Calculated properties

Crystal & Symmetry & System & experiment & Method & Remark & Theoretical E_g [eV] \\
\hline
LaCe2Y3S6 & C2/m, #12 & - & - & HSE06 hybrid DFT & - & 0.00 \\
ScWF6 & R-3, #148 & - & - & HSE06 hybrid DFT & - & 3.79 \\
Ag2Au3In & Cmmm & - & - & HSE06 hybrid DFT & - & 0.00 \\
SmNb2N4 & Pnma, #62 & - & - & HSE06 hybrid DFT & 4f levels left out & 0.00 \\
NbVCTe2 & P3m1, #156 & - & - & r²SCAN+rVV10 & - & 0.00 \\
(11-20) HfTaB4 surface & P6/mmm, #191 & 7.8 Å film & - & HSE06 hybrid DFT & - & 0.00 \\
Ag2PbSe3 & Cmc2_1, #36 & - & - & GGA-PBEsol & - & 0.00 \\
CsZn2GaSe4 & I222 & - & - & HSE06 hybrid DFT & - & 2.72 \\
Co2Sb2Se5 & Pmc2_1, #26 & no spin & - & r²SCAN+rVV10 & - & 0.00 \\
KCdGeAs2 & P-1, #2 & - & - & G0W0 with spin-orbit coupling & - & 1.46 \\
CaZn3Se3Te & R3m & - & - & DSH & - & 2.34 \\
Sc3Pd2Zn3Ga & P-6, #174 & - & - & vdW-DF-C09 & - & 0.00 \\
BiInS3 & Pnma, #62 & - & BiInS3 (Pnma): band gap 1.3 eV (film, 500 nm, optical absorption) & GW (G0W0 from r²SCAN) & - & 2.33 \\
C8H18N4O4 & P2_1/c, #14 & - & - & HSE06 hybrid DFT & - & 4.58 \\
Cd3ZnS2Te2 & P3m1, #156 & - & - & HSE06 hybrid DFT & - & 0.96 \\
TlPb2PuCl8 & Pmmm, #47 & - & - & HSE06 hybrid DFT & - & 3.16 \\
CaTe & Pm-3m, #221 & at 1.5 GPa & CaTe (Fm-3m) at ambient pressure: optical gap 4.1 eV & GW (G0W0 from HSE06) & - & 0.84 \\
In2Ga4O9 & P-3c1, #165 & - & - & DD-RSH-CAM with spin-orbit coupling & - & 4.93 \\
LaCu2InO4 & P-3m1 & - & - & HSE06 hybrid DFT & - & 1.60 \\
TiSnS4 & P2_1/c, #14 & - & - & HISS & doubtful & 0.37 \\
(110) La2ScZn surface & P4mm, #99 & 10.0 Å film & - & N12-SX & - & 0.00 \\
BaPd2S4 & P2_1/m, #11 & +1.6% biaxial strain in the (001) plane, other dimensions held & - & PBE0-1/3 & - & 3.09 \\
CsRb2CdBr5 & I4/mcm & - & - & HSE06 hybrid DFT & - & 4.14 \\
Mg6NiPtPd4 & I4/mmm, #139 & -0.8% uniaxial strain along [001] & - & r2SCAN meta-GGA & - & 0.00 \\
Fe2Co2Al7 & I4/mmm, #139 & - & - & r2SCAN meta-GGA & - & 0.00 \\
BiGaO3 & R3c, #161 & - & - & r2SCAN meta-GGA & - & 3.60 \\
Fe2WO6 & R3m, #160 & - & - & r2SCAN meta-GGA & - & 1.62 \\
ordered Mg0.25Zn0.75O & R3m, #160 & - & Mg0.25Zn0.75O (alloy, P63mc): band gap 3.83 eV (film, optical absorption) & HSE06 hybrid DFT & - & 2.81 \\
Zr2HfGa5 & I4mm, #107 & - & - & HSE06 hybrid DFT & - & 0.00 \\
K2Ba3Br8 & Cmmm, #65 & - & - & HSE06 hybrid DFT & - & 5.14 \\
NbMo2Ge6 & C222 & - & - & r2SCAN meta-GGA & - & 0.00 \\
La2FeTiAsN3 & P4/nmm, #129 & - & - & r2SCAN meta-GGA & - & 0.39 \\